DFT results

[r2SCAN] Hf₄Ir₂In₅ (space group #10): n(Hf 5d) per atom summed over filled states = 3.0, normalized first moment of the occupied Hf 5d projected density of states about E_F = -2.78 eV, n(Ir 5d) per atom summed over filled states = 7.9, normalized first moment of the occupied Ir 5d projected density of states about E_F = -3.60 eV, n(In 5s) per atom summed over filled states = 1.1, normalized first moment of the occupied In 5s projected density of states about E_F = -6.06 eV
[rev-vdW-DF2] TaMoS₂Se₂ (space group #160): average volume per atom = 19.7 Å^3/atom
[HISS] C₁₈H₁₀Cl₂O₂S₂ (space group #2), uniaxially strained by -3.6% along [100], zero transverse strain (remark: doubtful): directionally averaged hole effective mass (harmonic mean) = 6.476 m₀
[r2SCAN] Mn2AlSi (space group P4/mmm): lattice constant a = 2.919 Å, lattice constant c = 5.467 Å
[r2SCAN] SrAg₆Sn₆ (space group #71): real relative permittivity (n² − k²) at 633 nm = -13, imaginary part of the dielectric constant at a wavelength of 633 nm = 26
[r2SCAN+U] Li₂VBr₄ (space group #65): average volume per atom = 23.4 Å^3/atom
[r2SCAN+rVV10] Pd₀.₀₆₇B₀.₉₃₃N (space group #194), statistically disordered mixed crystal (remark: The cell didn't keep the structure that is given, since its atoms moved up to 1.4 Å from their sites and it was strained by 8%, so its values are those of a distorted form): avg. interatomic distance for bonded B–N pairs = 1.45 Å, avg. interatomic distance for bonded Pd–N pairs = 2.01 Å
[SG4] Al₄NP₃ (space group #115): average volume per atom = 17.2 Å^3/atom
[r2SCAN] Li₂NdErSe₄ (space group #10): average volume per atom = 23.8 Å^3/atom
[r2SCAN+rVV10] SnAs₂ (space group #205): shear elastic modulus = 25.8 GPa, modulus of elasticity in tension = 68.5 GPa, ν = 0.33, theoretical density = 6.23 g/cm³, hydrostatic bulk modulus = 65.6 GPa, Ranganathan–Ostoja-Starzewski anisotropy index = 0.81
[r2SCAN] ScGaGe (space group Cmmm): bulk modulus B = 85 GPa
[MS-B86bl] Ti5Se4 (space group I4/m), Ru substituting for Ti (7-fold site), 1 in 15 (remark: doubtful: it includes the strain energy of another functional's geometry): substitution energy = 1.50 eV
[HSE06] titanium(IV) carbonate (space group #205), temperature: 300: κ_L along the highest-κ_L direction (BTE, HSE06, 300 K) = 1.40 W m-1 K-1, average isotopically pure lattice thermal conductivity at 300 K (BTE, HSE06) = 1.40 W m-1 K-1, Γ_4ph/Γ_total of heat-carrying modes (300 K, BTE, HSE06) = 32.3 %, Λ at κ_cum/κ_L = 0.5 (HSE06 phonon BTE, 300 K) = 2.5 nm, phonon thermal conductivity along a at 300 K from the BTE with HSE06 force constants = 1.40 W m-1 K-1, phononic thermal conductivity κ_ph parallel to the crystallographic b axis at 300 K from the BTE at the HSE06 level = 1.40 W m-1 K-1
[r2SCAN] NaLiAg₂HfS₄ (space group #111), ε_biax = +2% in the (001) plane, all other strains zero: strain-induced change in total energy = 4.771 meV atom⁻¹, mean in-plane stress σ_∥ (positive = tensile) = 1.466 GPa
[r2SCAN] Zn₂InGa₄ (space group #71): theoretical density = 6.79 g/cm³
[PET-OMat-S (machine-learned potential)] Mn₄ZrFe₅ (space group #123), P = 6 GPa: elastic stiffness coefficient c44 = 86.46 GPa, ν_H = 0.351, longitudinal wave speed c_L in a polycrystal = 5.987 km s⁻¹, v_t (polycrystal) = 2.868 km s⁻¹, θ_D from elastic constants = 423.4 K
[r2SCAN] Hf₅Bi (space group #65): 5d-projected local density of states at the Fermi level per eV per hafnium atom = 1.17, 6s-projected local density of states at the Fermi level per eV per bismuth atom = 0.043, 6p-projected local density of states at the Fermi level per eV per bismuth atom = 0.13
[r2SCAN+rVV10] pyrochlore Lu2Ge2O7 (space group Fd-3m): bulk modulus B = 231 GPa
[PBEsol] YGa₃N₄ (space group #25), in the InGa₃N₄ lattice: minimum optical phonon frequency ω_min at the Γ point (imaginary modes negative) = 98.44 cm⁻¹, average electronic part of the relative permittivity = 6.597, orientationally averaged refractive index in the long-wavelength limit = 2.568
[r2SCAN with spin–orbit coupling] Au2P3 (space group C2/m) (remark: The undoped crystal's own electrons and holes change the coefficient by 10 μV/K or more up to 10²⁰ per cm³ at 300 K, up to 10²⁰ at 600 K and up to 10²⁰ at 900 K, and the second set's often at heavier doping and lower temperature too. Those values hang on the overlap, and on giving electrons and holes the same relaxation time. r2SCAN can close a real gap. HSE06 gives these bands no gap): undoped electrical conductivity over relaxation time at 300 K = 12 ×10¹⁸ per Ω m s, undoped electrical conductivity over relaxation time at 600 K = 14 ×10¹⁸ per Ω m s, undoped electrical conductivity over relaxation time at 900 K = 16 ×10¹⁸ per Ω m s
[r2SCAN] WMnFe (space group #166): formation energy per atom = 0.14 eV per atom
[PBEsol] indium(II) sulfide (space group #58), biaxially strained by +1% in the (100) plane: average volume per atom = 23.1 Å^3/atom [measured: unstrained InS (Pnnm): volume = 23.29 Å³/atom (diffraction)]
[r2SCAN] zincblende gallium monophosphide (space group #216), migration of the vanadium interstitial, q=+2, unpaired electrons: 3: migration barrier for 3D diffusion = 1.58 eV
[r2SCAN] LiZn(CO₃)(OH) (space group #31): position of the strongest Raman peak = 3463 cm⁻¹, percentage of the total Raman spectral area in the strongest line = 26, Raman efficiency of the strongest peak = 45 ×10⁻⁹ per cm per sr, total Raman efficiency S_tot = 170 ×10⁻⁹ per cm per sr, mean ε_∞ = 2.50
[r2SCAN] 51R-SiC (space group R3m), (01-12) surface, ending in half a plane of Si2C2 over SiC (out of Si3C3), Si4C4 (out of Si5C5), Si3C2 (out of Si3C3) and Si2C2: electron work function = 4.80 eV [measured: SiC (alpha, P63mc): work function = 4.6 eV (300 K)]
[r2SCAN+SOC] Ta₂PdAl₃ (space group #194), (101̄0) facet, thickness t = 4.5 Å (remark: doubtful: it includes the strain energy of another functional's geometry): surface energy = 2.32 J/m²
[PBEsol] Mg3Ti5BiO15 (space group P1), close pair: calculated largest gap near E_F = 1.001 eV, calculated E_gap (HOMO-LUMO) = 1.001 eV
[r2SCAN] MnFe5 (space group Cmmm): 3d-projected local density of states at the Fermi level per eV per manganese atom = 0.65, 3d-projected local density of states at the Fermi level per eV per iron atom = 0.66
[r2SCAN] caesium tungstate (space group #62), (001) facet, top layer O, then CsWO, from the bulk band edges: surface electron affinity = 1.53 eV
[HSE06] BaSi4O9 (space group P321), Al on Si's site, site 1a at 0 0 0 (remark: further charges may be stable): transition level (-1/+1) above E_v = 0.87 eV, transition level (-1/+1) below E_c = 5.59 eV
[HSE06] half-Heusler titanium cobalt antimonide: calculated minimum vertical gap between the valence and conduction bands = 2.39 eV
[r2SCAN+rVV10] tetrafluorophosphorane (space group #14), neutral V_F, Wyckoff position 4e at (0.06, 0.64, 0.92), F-rich limit: unrelaxed formation energy E_f = 5.27 eV, change in total magnetization = 1 Bohr magnetons